DFT results

## MnS₂ in P3̄m1
r²SCAN+rVV10 results
vibrational entropy (50 K): 4.2 J/(mol K)
vibrational entropy (100 K): 16.8 J/(mol K)
vibrational entropy (200 K): 47.7 J/(mol K)
vibrational entropy (298 K): 72.3 J/(mol K)
vibrational entropy (600 K): 120.9 J/(mol K)
vibrational entropy (1000 K): 158.4 J/(mol K)
experiment: MnS2 (Pa-3): standard entropy 99.9 J/(mol K) (298.15 K, evaluated compilation)

## C2H7NS in Cc
r²SCAN+rVV10 results
isochoric heat capacity (50 K): 26 J/(mol K)
isochoric heat capacity (100 K): 46 J/(mol K)
isochoric heat capacity (200 K): 69 J/(mol K)
isochoric heat capacity (298 K): 90 J/(mol K)
isochoric heat capacity (600 K): 151 J/(mol K)
isochoric heat capacity (1000 K): 200 J/(mol K)

## Mg5(BO3)3F in Pnma
r²SCAN results
isochoric heat capacity (50 K): 13 J/(mol K)
isochoric heat capacity (100 K): 79 J/(mol K)
isochoric heat capacity (200 K): 209 J/(mol K)
isochoric heat capacity (298 K): 286 J/(mol K)
isochoric heat capacity (600 K): 385 J/(mol K)
isochoric heat capacity (1000 K): 423 J/(mol K)

## Ag₄LiCl₇ in Cm
r²SCAN results
energy above hull: 47 meV/atom
cohesive energy: 2.65 eV/atom
states at Fermi level: 0.57 per eV per atom
unenhanced Sommerfeld coefficient: 16.1 mJ/(mol K²)
density: 4.22 g/cm³

## TaRu2Al5 in I4/mmm
PBEsol+DMFT results
electronic heat capacity coefficient γ: 10.344 mJ/(mol K²)

## Al₂Sc₅ in R3̄m
r²SCAN results
energy above hull: 62 meV/atom
cohesive energy: 4.17 eV/atom
states at Fermi level: 0.85 per eV per atom
unenhanced Sommerfeld coefficient: 14.07 mJ/(mol K²)
density: 3.07 g/cm³

## Mg3Rh2Sn2 in R-3m
r²SCAN results
energy above hull: 6 meV/atom
cohesive energy: 3.71 eV/atom
states at Fermi level: 0.32 per eV per atom
unenhanced Sommerfeld coefficient: 5.32 mJ/(mol K²)
density: 6.62 g/cm³
formation energy with spin-orbit coupling: -0.487 eV/atom

## GaTiBr₆ in R3̄
PBEsol+DMFT results
electronic heat capacity coefficient γ: 9.008 mJ/(mol K²)

## non-crystalline zirconium barium oxide (Ba/(Zr+Ba) = 0.17)
r²SCAN+rVV10 results
remark: a learned potential made the glass
vibrational entropy at 300 K: 2.53 k_B per atom
zero-point energy: 63.9 meV/atom

## Pd₃Se₂ in R32
r²SCAN results
isochoric heat capacity (50 K): 43.0 J/(mol K)
isochoric heat capacity (100 K): 88.5 J/(mol K)
isochoric heat capacity (200 K): 113.5 J/(mol K)
isochoric heat capacity (298 K): 119.5 J/(mol K)
isochoric heat capacity (600 K): 123.5 J/(mol K)
isochoric heat capacity (1000 K): 124.0 J/(mol K)

## MgSrBaTeO₆ in F4̄3m
r²SCAN results
vibrational entropy (50 K): 16 J/(mol K)
vibrational entropy (100 K): 60 J/(mol K)
vibrational entropy (200 K): 148 J/(mol K)
vibrational entropy (298 K): 220 J/(mol K)
vibrational entropy (600 K): 372 J/(mol K)
vibrational entropy (1000 K): 494 J/(mol K)

## CuMnO3F in C2/m
r²SCAN+U results
energy above hull: 159 meV/atom
states at Fermi level: 0.10 per eV per atom
unenhanced Sommerfeld coefficient: 1.38 mJ/(mol K²)
density: 5.38 g/cm³

## Sn₄AuSe₂S in P2/m
r²SCAN+rVV10 results
energy above hull: 77 meV/atom
cohesive energy: 3.60 eV/atom
states at Fermi level: 0.30 per eV per atom
unenhanced Sommerfeld coefficient: 5.68 mJ/(mol K²)
density: 7.33 g/cm³
formation energy with spin-orbit coupling: -0.323 eV/atom

## Ba3Ag4Al4 in Cmcm
r²SCAN results
energy above hull: 15 meV/atom
cohesive energy: 3.19 eV/atom
states at Fermi level: 0.37 per eV per atom
unenhanced Sommerfeld coefficient: 9.6 mJ/(mol K²)
density: 5.43 g/cm³

## Ni₂RhIr in I4̄m2
PBEsol+DMFT results
electronic heat capacity coefficient γ: 16.252 mJ/(mol K²)

## Ru₃GeSi₂ in P4/mmm
PBEsol+DMFT results
electronic heat capacity coefficient γ: 2.112 mJ/(mol K²)